First-principles data

Crystal; Space group; Case; Functional; Remark; Result; measured
tetragonal NbMn2Ni9; P4/mmm, No. 123; -; r2SCAN; -; bulk modulus B_0 199 GPa; -
hexagonal Zr2CrFe3; P6_3/mmc, No. 194; -; r2SCAN; -; "average QTAIM charge of Zr 1.24 e; average QTAIM charge of Cr -0.16 e; average QTAIM charge of Fe -0.78 e"; -
tetragonal In3Ga12Sn; P4/mmm, No. 123; -; r2SCAN; -; "nearest-neighbour Ga–Ga distance 2.82 Å; Ga–Sn nearest-neighbor distance 2.85 Å; In–Ga nearest-neighbor distance 2.85 Å"; -
cubic Sr2RuTaO6; Fm-3m, No. 225; -; r2SCAN; -; "Im ε_inter at ħω = 0.5 eV 0.65; Im ε_inter at ħω = 0.75 eV 0.15; Im ε_inter at ħω = 1 eV 0.05; Im ε_inter at ħω = 1.25 eV 0.02; Im ε_inter at ħω = 1.5 eV 0.00; Im ε_inter at ħω = 2 eV 0.00"; -
orthorhombic Fe5Ir3; Cmmm, No. 65; -; r2SCAN; -; bulk modulus B_0 236 GPa; -
rhombohedral ScTaP2; R3m, No. 160; -; r2SCAN; -; "CIE 1976 lightness 74; CIELAB red-green coordinate a* 1; colour coordinate b* 6; C*_ab 6"; -
tetragonal ordered Ga0.8Al0.2P0.8As0.2; I-4m2, No. 119; Ga_i^0 defect, 50-atom supercell, referenced to the pure elements; rSCAN; doubtful: it includes the strain energy of another functional's geometry; formation enthalpy 3.93 eV; -
Sc2Pd2In; P4/mbm; -; r2SCAN; -; "CIE 1976 lightness 78; CIELAB red-green coordinate a* 0.00; colour coordinate b* 4; C*_ab 4"; -
orthorhombic SrIn2Se4; Fddd, No. 70; N_Se defect, 32h site at (0.01, 0.0, 0.16); HSE06; -; "transition level ε(0/1-) measured from the VBM 0.94 eV; transition level ε(0/1-) measured down from the CBM 1.61 eV"; -
wurtzite AlN; P63mc; O on N's site next to a vacancy of Al; PBE0; v_Al can rearrange into a lower defect; "association energy for O_N^1+ + V_Al^0 → (O_N-V_Al)^1+ (positive means attraction) 1.32 eV; association energy for O_N^1+ + V_Al^1- → (O_N-V_Al)^0 (positive means attraction) 2.15 eV; association energy for O_N^1+ + V_Al^2- → (O_N-V_Al)^1- (positive means attraction) 2.60 eV; association energy for O_N^1+ + V_Al^3- → (O_N-V_Al)^2- (positive means attraction) 3.02 eV"; -
monoclinic Cu5Zn7; C2/m, No. 12; -; r2SCAN; -; "optical reflectivity R at 450 nm 60 %; optical reflectivity R at 550 nm 59 %; optical reflectivity R at 633 nm 76 %; optical reflectivity R at 650 nm 79 %"; -
CaRh4P3; P4/mmm; -; r2SCAN; -; "phonon resistivity ρ_ph perpendicular to c at T = 300 K 20.34 μΩ cm; phonon-limited electrical resistivity ρ_c at 300 K 22.98 μΩ cm; electron-phonon coupling constant λ 0.275; average distance an electron travels between collisions at 300 K 12.49 nm"; -
CsCl-type NiGa; -; -; MACE-MPA-0 (a learned potential that was trained on PBE), at its own relaxed structure and not DFT's; -; ΔH_f -0.37 eV/atom; formation enthalpy -89.7 kJ/mol (by high-temperature direct synthesis calorimetry)
InAlCr2O6; R3; -; r²SCAN+U; -; "centroid of the In-projected phonon DOS 180 cm⁻¹; centroid of the Al-projected phonon DOS 395 cm⁻¹; centroid of the Cr-projected phonon DOS 322 cm⁻¹; centroid of the O-projected phonon DOS 488 cm⁻¹"; -
ScNi2In; Fm-3m; -; r2SCAN; -; DOS(E_F) 0.58 per eV per atom; -
trigonal BaGe2; P-3m1, No. 164; spin-orbit: if heavy; r²SCAN with the coupling to phonons; -; Sommerfeld coefficient γ (r2SCAN, SOC-corrected where applicable) 0.79 mJ/(mol K²); -
MoSi2 on GaSb(001); -; -; r2SCAN; -; interfacial energy per unit area (γ_int) 2.00 J m⁻²; -
orthorhombic LaLuO3; -; -; DD-RSH-CAM; -; calculated electronic band gap from the dielectric-dependent range-separated hybrid DD-RSH-CAM 7.59 eV; optical gap 5.6 eV (perovskite)
tetragonal Sr2ScNbO6; I4/m, No. 87; -; r2SCAN; -; volume per atom 13.2 A^3/atom; -
hexagonal Sc5Pb3; P6_3/mcm, No. 193; -; r²SCANh; -; "unit-cell parameter a 8.488 Å; lattice constant c 6.188 Å"; a = 8.467, c = 6.158 Å (diffraction)
cubic Ir6Al2B; Fm-3m, No. 225; -; r2SCAN; -; "average QTAIM charge of Ir -0.79 e; average QTAIM charge of Al 2.19 e; average QTAIM charge of B 0.36 e"; -
orthorhombic TiFeSi; Amm2, No. 38; -; r2SCAN; -; volume per atom 13.2 A^3/atom; TiFeSi (Ima2): volume 13.23 Å³/atom (diffraction)
rhombohedral Pb2Mn3O8; R-3m, No. 166; -; HSE06; -; calculated smallest valence-to-conduction band separation at the same k-point 2.93 eV; -
hexagonal Mg2IrAg; P6_3/mmc, No. 194; -; r2SCAN; -; "calculated density 8.25 g/cm3; signed distance to the hull of all other phases (positive above) 393 meV atom⁻¹; cohesive energy per atom 3.27 eV/atom; electronic density of states at the Fermi level N(E_F) 0.31 per eV per atom"; -